First-principles data

monoclinic Fe$_{2}$Ir [C2/m] by r²SCAN -> hull distance 81 meV per atom, cohesion energy 5.58 eV/atom, DOS(E$_{F}$) 0.70 per eV per atom, band-structure Sommerfeld coefficient γ$_{band}$ 4.92 mJ/(mol K²), mass per unit volume 13.07 g/cc, formation enthalpy with spin-orbit coupling -0.098 eV/atom
tetragonal CoIn$_{8}$Y$_{2}$ [P4/mmm] by r²SCAN -> hull distance 0.0 meV per atom, cohesion energy 3.31 eV/atom, DOS(E$_{F}$) 0.37 per eV per atom, band-structure Sommerfeld coefficient γ$_{band}$ 9.6 mJ/(mol K²), mass per unit volume 7.61 g/cc; vs experiment: Sommerfeld coefficient 12 mJ/(mol K²) (on a polycrystal)
Ga4P2AsSb [I-4] by PET-OMAD-S (machine-learned potential) -> lowest optical phonon frequency at Γ (imaginary shown as negative) 77.49 cm⁻¹, average linear CTE at 300 K 6.809 10⁻⁶/K, Grüneisen constant γ at 300 K 0.803, constant-pressure heat capacity (Cp) at 300 K 183.12 J/(mol K), entropy S at T = 298.15 K 248.96 J/(mol K)
rutile GeO2 [P42/mnm] by first-order quasi-harmonic phonons in HSE06 (with r²SCAN's k-mesh correction) -> mean linear thermal expansivity α$_{V}$/3 at 300 K from HSE06 5.2 10⁻⁶/K, mean linear thermal expansion coefficient from 300 to 1000 K calculated with HSE06 6.8 10⁻⁶/K, HSE06 Grüneisen parameter γ at 300 K 1.21, thermal pressure coefficient γ$_{V}$ at 300 K calculated with HSE06 3.64 MPa/K, Reuss bound on the bulk modulus at 300 K calculated with the HSE06 hybrid functional 232.0 GPa, constant-pressure heat capacity C$_{p}$ at 300 K (HSE06) 51.0 J/(mol K); vs experiment: linear thermal expansion coefficient 4.51 10⁻⁶/K (tetragonal, 300 K, directional average), Grüneisen parameter 1.166 (rutile, 293 K, thermal, from Hill average bulk modulus, ultrasonic pulse), bulk modulus 250 GPa (rutile type), heat capacity 50.166 J/(mol K) (tetragonal, 298 K)
tetragonal Ag$_{2}$MgZn$_{2}$ [P4/mbm] by r²SCAN -> hull distance 82 meV per atom, cohesion energy 2.12 eV/atom, DOS(E$_{F}$) 0.19 per eV per atom, band-structure Sommerfeld coefficient γ$_{band}$ 2.25 mJ/(mol K²), mass per unit volume 7.29 g/cc
orthorhombic B$_{2}$Ir$_{2}$Pr [Fddd] by r²SCAN -> phonon contribution to the entropy (T = 50 K) 15.5 J/(mol K), phonon contribution to the entropy (T = 100 K) 47.5 J/(mol K), phonon contribution to the entropy (T = 200 K) 99.0 J/(mol K), phonon contribution to the entropy (T = 298 K) 137.5 J/(mol K), phonon contribution to the entropy (T = 600 K) 215.0 J/(mol K), phonon contribution to the entropy (T = 1000 K) 276.5 J/(mol K)
Fe$_{0.75}$B$_{0.2}$W$_{0.05}$ metallic glass by r²SCAN (remark: a learned potential made the glass) -> S$_{vib}$(300 K) 3.02 k_B per atom, zero-point energy 48.8 meV per atom
Ba2Sr3In5Sn [P-6m2] by r²SCAN -> hull distance 68 meV per atom, cohesion energy 2.85 eV/atom, DOS(E$_{F}$) 0.31 per eV per atom, band-structure Sommerfeld coefficient γ$_{band}$ 8.0 mJ/(mol K²), mass per unit volume 5.44 g/cc, formation enthalpy with spin-orbit coupling -0.603 eV/atom